Calculated properties

MgZn2-type Re₂Sc
functional: GGA-PBE
volume per atom: 17.4 Å³ per atom
measured: volume = 17.23 Å³/atom (diffraction)

FHOSr (Cm, #8)
functional: r2SCAN+rVV10
volume per atom: 12.3 Å³ per atom

hexagonal antiperovskite Ba₃NSb
functional: r2SCAN+rVV10
crystallographic density D_x: 5.59 g/cm3
signed distance to the hull of all other phases (positive above): -148 meV atom⁻¹
atomisation energy per atom: 3.99 eV/atom

BNi₂ (I4/mcm, #140)
functional: r²SCAN
shear modulus: 113.7 GPa
Young's modulus of elasticity: 300 GPa

Rb4HgC16 (P-3m1)
functional: r²SCAN
minimum principal-axis plasma energy ħω_p,min: 0.24 eV
solar absorptance α_s (flat surface): 52 %
Q_LSP (−ε′/ε″) at 633 nm: 1.04
reflectance R at λ = 633 nm: 47 %
daylight transmittance at a film thickness of 10 nm: 88 %
polarization-dependent reflectance difference (633 nm): 7 points

FeGe₂HfRu₄ (I4₁/amd, #141)
functional: GGA-PBE
formation energy: -0.37 eV/atom

UBe2C2 (P-3m1)
functional: r²SCAN
volume per atom: 10.3 Å³ per atom

BaCdNa₂Sb₂ (Pmc2₁, #26), temperature: 300
functional: Boltzmann equation in PET-MAD, on a structure that the potential relaxed and DFT didn't
fractional contribution of the wave-like channel to κ_ph at T = 300 K from the BTE using a machine-learning potential (MLP): 30 %
four-phonon scattering rate normalized to the total rate for heat-carrying phonons at 300 K (BTE with MLP force constants): 14 %
phonon MFP at 50% of cumulative κ_L at 300 K from the Boltzmann transport equation with an MLIP: 6.5 nm

Ag₂F₄Zn (I4/mmm, #139)
functional: r2SCAN+rVV10
volume per atom: 13.4 Å³ per atom

AlHfNi (P6̄2c, #190)
functional: r²SCAN
formation energy: -0.67 eV/atom

Br₂NiO₂Sr₂ (I4/mmm, #139)
functional: r2SCAN linear response
magnon band width W_mag (linear-response method): 110 meV
Weiss temperature from linear-response exchange parameters: -360 K
magnon velocity from linear response: 48.8 km/s

cubic perovskite CsCaCl3 (Pm-3m)
functional: r2SCAN0
volume per atom: 31.6 Å³ per atom